[r2SCAN+rVV10] C10H6Cl6CoN2 (P-4b2): zz component of the Co electric-field-gradient tensor in its principal axis system = 10.9 ×10²¹ V/m², (Vxx − Vyy)/Vzz at the Co site = 0.57, Co NQCC (absolute value) = 110 MHz, highest pure quadrupole resonance frequency of cobalt = 22.9 MHz, zz component of the N electric-field-gradient tensor in its principal axis system = -6.85 ×10²¹ V/m², (Vxx − Vyy)/Vzz at the N site = 0.19
[r2SCAN meta-GGA] ordered NiGe0.5Si0.5 (P2_1/m), oxygen at an interstitial site (O_{i}): ΔV on adding one O atom = 12.9 Å3, M_tot(host cell + one O atom) − M_tot(host cell) = 0.00 Bohr magnetons
[r2SCAN+rVV10] face-centered cubic Au(111)/C-type Lu2O3(100) interface, coincidence cell 3: shortest interatomic distance across the interface = 2.11 Å, interface dipole (ID) = 1.33 eV
[r2SCAN meta-GGA] CuDySi (P6_3/mmc): hyperbolic bandwidth = 0.18 eV, interband ε2 averaged over 800–2500 nm = 31
[DFT (PBEsol)] CrTi3N4 (Pmmm), neutral missing nitrogen atom (v_{N}) (site 3 of 3), supercell size: 32 atoms (remark: doubtful): total magnetization of the cell = 6.873 Bohr magnetons
[HSE06 hybrid DFT] CaVxTi1−xO3 (x = 0.375) (Pnma), random substitutional alloy: calculated bandgap energy = 2.4 eV
[HSE12s] AlCs6Sb3(010) surface (P2_1/m), 12.9 Å thick layer: calculated minimum vertical band gap = 0.752 eV
[HSE06 hybrid DFT] Ni7Nb6, thin film exposing the (10-11) face, around 8 angstroms thick, outermost niobium swapped out for tantalum: mean density of states in a window of roughly ±0.2 eV centred on EF = 0.734 states/eV per atom
[r2SCAN meta-GGA] Sc4GeCSb (Cmcm): interband part of Im ε(ω) at a photon energy of 3 eV = 13, interband part of Im ε(ω) at a photon energy of 5 eV = 8.3
[r2SCAN shifted to the HSE06 gap with spin–orbit coupling] BiLaS3 (P2_1/m): calculated offset of the absorption onset above the band gap = 0.03 eV, direct optical absorption onset E_onset at 10 μm⁻¹ = 2.18 eV, α at 589 nm (direct transitions only) = 7.3 per μm, photovoltaic efficiency limit of a 0.5 μm film from direct optical transitions = 31.7 %
[r2SCAN meta-GGA] TbScO3 (Pnma): largest phonon frequency in the Brillouin zone = 693 1/cm, highest LO phonon frequency at Γ = 693 1/cm, average phonon frequency = 333 1/cm, Debye temperature from the mean lattice vibrational frequency = 638 K, largest gap in the phonon spectrum = 25 1/cm, zero-point energy = 61.9 meV/atom
[r2SCAN meta-GGA] AlAuZr2 (P4/mmm): E_f = -0.5 eV per atom
[r2SCAN meta-GGA] PtNi2Zr (Cmcm): stiffness matrix element C11 = 336 GPa, stiffness matrix element C12 = 144 GPa, stiffness matrix element C13 = 139 GPa, stiffness matrix element C22 = 318 GPa, stiffness matrix element C23 = 134 GPa, stiffness matrix element C33 = 352 GPa
[PBEsol+DMFT at 600 K with a fixed double counting] FeMn3 (Pmmm): magnetic-ion contribution to the states at the poorer edge of the DMFT gap (0 if there is no gap or a wide band sets it) = 0.00 %, DMFT average long-lived local moment per Mn atom = 3.07 Bohr magnetons
[G₀W₀@r2SCAN] chalcopyrite CdSiAs2 (I-42d), on the r2SCAN structure: calculated minimum vertical gap between the valence and conduction bands = 1.49 eV [lab value: band gap 1.55 eV (chalcopyrite, at Γ)]
[r2SCAN meta-GGA] Re24Zr5 (I-43m): dNN(Re–Re) = 2.51 Å, minimum Zr–Re interatomic distance = 2.78 Å
[r2SCAN+rVV10] C6H14ClEuN10O7 (P-1): average volume of europium atoms by Bader partitioning = 14.5 Å3, average volume of carbon atoms by Bader partitioning = 6.0 Å3, average volume of oxygen atoms by Bader partitioning = 16.2 Å3, average volume of nitrogen atoms by Bader partitioning = 13.3 Å3, average volume of hydrogen atoms by Bader partitioning = 3.4 Å3, average volume of chlorine atoms by Bader partitioning = 32.8 Å3
[rVV10] C8H21NO4S (P-1): lattice parameter a = 8.016 Å, b = 8.392 Å, lattice parameter c = 9.582 Å, theoretical density = 1.342 g/cc, mean nearest-neighbour distance = 1.132 Å [lab value: a = 8.128, b = 8.4, c = 9.856 Å (single crystal, 295 K, single-crystal X-ray diffraction, on the paper's own axes)]
[r2SCAN meta-GGA] La2YScO6 (P21/c), at 600 K: phonon frequency at 50% of cumulative κ_lat (grain size 100 nm) = 55 1/cm, phonon frequency at 90% of cumulative κ_lat (grain size 100 nm) = 252 1/cm
[r2SCAN+rVV10] InCdICl2 (P2_1/m): volume = 30 Å3/atom
[r2SCAN meta-GGA] ZrY2CaAs4 (P2/m): average volume of calcium atoms by Bader partitioning = 13.1 Å3, average volume of yttrium atoms by Bader partitioning = 15.6 Å3, average volume of zirconium atoms by Bader partitioning = 15.1 Å3, average volume of arsenic atoms by Bader partitioning = 32.6 Å3
[r2SCAN meta-GGA] Al4Mg8Ca (I4/mmm): resistivity–mean free path product along the worst axis = 20.2 ×10⁻¹⁶ Ω m²
[r2SCAN meta-GGA] Co5Mg2B4 (Fmmm): net magnetic moment μ = 0.1 Bohr magnetons per atom
[r2SCAN meta-GGA] SrI2-type CaCl2: bulk elastic modulus = 36 GPa
[r2SCAN+rVV10 with HSE06 band edges] P63/mmc InSe(0001) on P63/mmc Al5C3N(0001): band offset VBM(InSe) − VBM(Al5C3N) = -0.681 eV, band offset CBM(InSe) − CBM(Al5C3N) = -1.86 eV
[r2SCAN meta-GGA] Cu2IrCa3 (Pnma): E_f = -0.2 eV per atom
[r2SCAN meta-GGA] Li3GaB2O6(100) surface (P-1), terminated by O over Li2B, O and O, from the bulk band edges: conduction band minimum below the vacuum level = 1.4 eV
[r2SCAN+D3(BJ)+SOC] ZnPtHf (Cmcm): mean density of states in a window of roughly ±0.2 eV centred on EF = 0.363 states/eV per atom
[DFT (PBEsol)] dolomite-type MgSrC2O6: low-frequency dielectric constant = 9
[r2SCAN+U] Mn3YCa2O9 (Pnma): average Ca Bader charge = 1.60 e, average Y Bader charge = 2.25 e, average Mn Bader charge = 1.94 e, average O Bader charge = -1.25 e
[HSE06 hybrid DFT] CaMnTi8P12O48 (R-3): maximum absolute site-projected moment within Mn spheres = 4.37 Bohr magnetons
[r2SCAN meta-GGA] Ga2Pt2TiHfLi2 (P-4m2): electron density-of-states effective mass = 1.4 m0, conduction band effective density of states Nc at 300 K = 4.1e+19 per cm³, energy separation to the next conduction band = 0.01 eV, mh* = 0.96 m0, density of states effective mass of holes = 5.9 m0, Nv at 300 K = 3.6e+20 per cm³